{"compound": "Rb2MgTiS4", "space_group": "I-4", "method": "r2SCAN+rVV10", "computed Eg [eV]": 2.7}
{"compound": "Cu2HgSiS4", "space_group": "I-42m", "method": "LDA", "computed Eg [eV]": 0.4}
{"compound": "Fe3Ni", "space_group": "Immm", "system": "under 4 GPa", "method": "PBEsol+DMFT", "computed Eg [eV]": 0.0}
{"compound": "zinc-blende copper iodide", "method": "HSE06+D3", "computed Eg [eV]": 2.7, "observed": "band gap = 2.95 eV (298 K)"}
{"compound": "SrAg2GeS4", "space_group": "I-42m", "method": "HSE06", "computed Eg [eV]": 1.4, "observed": "band gap = 1.73 eV (tetragonal Ag2BaGeS4 type, powder, diffuse reflectance)"}
{"compound": "Pd3TeSe5", "space_group": "R3", "method": "HSE06", "computed Eg [eV]": 0.0}
{"compound": "In4AlP4Sb", "space_group": "Imm2", "system": "under 2 GPa", "method": "HSEsol", "computed Eg [eV]": 1.1}
{"compound": "pilsenite (Bi4Te3)", "method": "HSE06", "computed Eg [eV]": 0.0}
{"compound": "Ba3Pd3Cu", "system": "(001) surface slab, ca. 15 Å thick, in the ordered crystal's own setting", "method": "HSE06", "computed Eg [eV]": 0.0}
{"compound": "sibirskite (CaBO2(OH))", "method": "HSE06", "computed Eg [eV]": 6.8}
{"compound": "Cu2BeSiTeS3", "space_group": "Pc", "method": "HSE06", "computed Eg [eV]": 2.8}
{"compound": "Cd3TeSeS", "space_group": "P6_3mc", "method": "HSE06", "computed Eg [eV]": 0.9}